{"formula": "orthorhombic calcium peroxide", "sg": "Pna2₁, No. 33", "xc": "r2SCAN", "remark": "The zero-point shift is larger than 1.5 eV, far beyond any that we have tested, so it's doubtful", "band edge's slope at 300 K (valence edge at a fixed lattice) [meV/K]": 0.52, "band edge's zero point shift (valence edge at a fixed lattice) [meV]": 427, "band edge's shift at 300 K (valence edge at a fixed lattice) [meV]": 501}
{"formula": "rhombohedral YSc₃Fe₈", "sg": "R3m, No. 160", "xc": "r2SCAN + SOC", "magnetic anisotropy constant [MJ/m³]": 0.081, "magnetic anisotropy energy [meV per magnetic atom]": 0.011, "magnetic anisotropy field [T]": 0.23, "magnetic hardness parameter": 0.36, "bound on the energy product [kJ/m³]": 121, "spin magnetisation [T]": 0.90}
{"formula": "C6H12Cl4N2O2Sn", "sg": "P-1", "xc": "r2SCAN+rVV10 shifted to the HSE06 gap", "refractive index at 589 nm (at 40° from b)": 1.66, "refractive index at 589 nm (at 33° from c)": 1.71, "refractive index at 589 nm (at 31° from a)": 1.76}
{"formula": "bcc iron", "sg": "Im3̄m, No. 229", "case": "-0.8% uniaxial strain along [111]", "xc": "MVS", "magnetic moment [μB/atom]": 2.62, "experimental value": "unstrained Fe (Im-3m): saturation moment per atom = 2.22 μB (ground state)"}
{"formula": "BaLaON", "sg": "Pca21", "xc": "r2SCAN", "remark": "signs depend on the cell's orientation", "ions' part of the Pockels coefficient (r33) [pm/V]": 5.37, "ions' part of the Pockels coefficient (r13) [pm/V]": -5.99, "ions' part of the Pockels coefficient (r23) [pm/V]": -3.68, "ions' part of the Pockels coefficient (r51) [pm/V]": -2.70, "ions' part of the Pockels coefficient (r42) [pm/V]": -1.31}
{"formula": "orthorhombic La₃CoAg₂", "sg": "Cmmm, No. 65", "xc": "r2SCAN", "bulk modulus [GPa]": 49}
{"formula": "orthorhombic CsZnRhF₆", "sg": "Imma, No. 74", "xc": "r2SCAN", "electrons per atom (filled shells, F 2p)": 5.7, "band centre from the valence band top (filled shells, F 2p) [eV]": -4.28}
{"formula": "hexagonal Ti₄NiInN₂", "sg": "P6̄m2, No. 187", "xc": "r2SCAN", "theoretical band gap [eV]": 0.00}
{"formula": "monoclinic BiAlO₃", "sg": "Cm, No. 8", "xc": "HSE06", "volume [Å³/atom]": 11.9}
{"formula": "tetragonal La₃YGa₄", "sg": "P4/mmm, No. 123", "case": "neutral Ga on the La site (8-fold site), 32-atom cell", "xc": "PBEsol", "density of states within about 0.4 eV of the Fermi level [states/eV per atom]": 0.670}
{"formula": "orthorhombic Hg₂ZnO₃", "sg": "Cmc2₁, No. 36", "xc": "SevenNet-l3i5 (machine-learned potential)", "bulk modulus [GPa]": 96}
{"formula": "Rb2ThMo3O12", "sg": "C2/c", "xc": "r2SCAN", "electrons per atom (filled shells, Rb 4p)": 6.0, "band centre from the valence band top (filled shells, Rb 4p) [eV]": -7.75, "electrons per atom (filled shells, Th 6d)": 1.3, "band centre from the valence band top (filled shells, Th 6d) [eV]": -3.12, "electrons per atom (filled shells, Th 5f)": 0.6, "band centre from the valence band top (filled shells, Th 5f) [eV]": -1.94}
{"formula": "eitelite Na₂Mg(CO₃)₂", "xc": "r2SCAN shifted to the HSE06 gap", "refractive index at 589 nm (across c)": 1.63, "refractive index at 589 nm (along c)": 1.46, "experimental value": "refractive index = 1.605 (at 589 nm, in the basal plane), refractive index = 1.45 (eitelite, at 589 nm, along c)"}
{"formula": "monoclinic C₁₀H₁₃ClN₂O₄S", "sg": "C2/m, No. 12", "xc": "r2SCAN+rVV10", "distance to the next valence band [eV]": 0.26}
{"formula": "double perovskite Ba₂ScTaO₆", "xc": "r2SCAN", "electron Frohlich coupling": 2.32, "electron polaron binding [meV]": 176, "electron polaron mass [m_e]": 1.1, "hole Frohlich coupling": 3.77, "hole polaron binding [meV]": 293, "hole polaron mass [m_e]": 5.1}
{"formula": "trigonal Na₃ScBr₆", "sg": "P3̄1c, No. 163", "xc": "r2SCAN+rVV10", "rms displacement at 298 K (Na, c) [Å]": 0.183, "rms displacement at 298 K (Na, perpendicular to c) [Å]": 0.177, "rms displacement at 298 K (Sc, c) [Å]": 0.145, "rms displacement at 298 K (Sc, perpendicular to c) [Å]": 0.147, "rms displacement at 298 K (Br, c) [Å]": 0.172, "rms displacement at 298 K (Br, perpendicular to c) [Å]": 0.173}
{"formula": "Cu2In2SeS3", "sg": "C2", "xc": "r2SCAN + SOC", "remark": "The undoped crystal's own electrons and holes change the coefficient by 10 μV/K or more up to 10¹⁹ per cm³ at 600 K and up to 10²⁰ at 900 K, and the second set's often at heavier doping and lower temperature too. Those values, of which some even have their sign reversed, hang on the gap, and on giving electrons and holes the same relaxation time. r2SCAN usually makes a gap too narrow. HSE06 gives these bands a gap of 1.09 eV", "undoped Seebeck coefficient (best conducting, 300 K) [μV/K]": -320, "undoped Seebeck coefficient (best conducting, 600 K) [μV/K]": -181, "undoped Seebeck coefficient (best conducting, 900 K) [μV/K]": -124, "undoped Seebeck coefficient (second, 300 K) [μV/K]": -388, "undoped Seebeck coefficient (second, 600 K) [μV/K]": -159, "undoped Seebeck coefficient (second, 900 K) [μV/K]": -110}
{"formula": "Cs6Rb2Au2O", "sg": "C2/m", "xc": "r2SCAN", "electrons per atom (filled shells, O 2p)": 5.4, "band centre from the Fermi level (filled shells, O 2p) [eV]": -2.06}
{"formula": "HfCr2", "sg": "Fd-3m", "xc": "r2SCAN", "mean Bader basin volume (Hf) [Å³]": 15.5, "mean Bader basin volume (Cr) [Å³]": 15.8}
{"formula": "cubic quadruple perovskite CaMn₇O₁₂", "xc": "r2SCAN+U", "electrons per atom (filled shells, Mn 3d)": 4.9, "band centre from the Fermi level (filled shells, Mn 3d) [eV]": -4.69, "electrons per atom (filled shells, O 2p)": 5.1, "band centre from the Fermi level (filled shells, O 2p) [eV]": -4.38}
{"formula": "rhombohedral SnP₂S₆", "sg": "R3, No. 146", "case": "on the r2SCAN+rVV10 structure", "xc": "LC-ωPBE", "theoretical band gap [eV]": 7.01, "experimental value": "band gap = 2.3 eV (layered rhombohedral R3, single crystal, UV-Vis-NIR transmission)"}
{"formula": "BeZn3Se3Te", "sg": "P3m1", "xc": "PBEsol", "lowest optical phonon at the zone centre (negative if imaginary) [cm⁻¹]": 37.01, "mean lattice thermal conductivity at 300 K [W/(m K)]": 9.255, "lattice thermal conductivity across the c axis at 300 K [W/(m K)]": 10.37, "mean lattice thermal conductivity at 300 K with a single isotope of each element [W/(m K)]": 9.652}
{"formula": "monoclinic Ba₂AgZn₂", "sg": "C2/m, No. 12", "xc": "r2SCAN", "reflectance (450 nm) [%]": 56, "reflectance (550 nm) [%]": 63, "reflectance (633 nm) [%]": 68, "reflectance (650 nm) [%]": 69}
{"formula": "trigonal EuMg₅As₄", "sg": "P3̄m1, No. 164", "xc": "r2SCAN", "nearest neighbours (Mg–As) [Å]": 2.63, "nearest neighbours (Eu–As) [Å]": 3.13}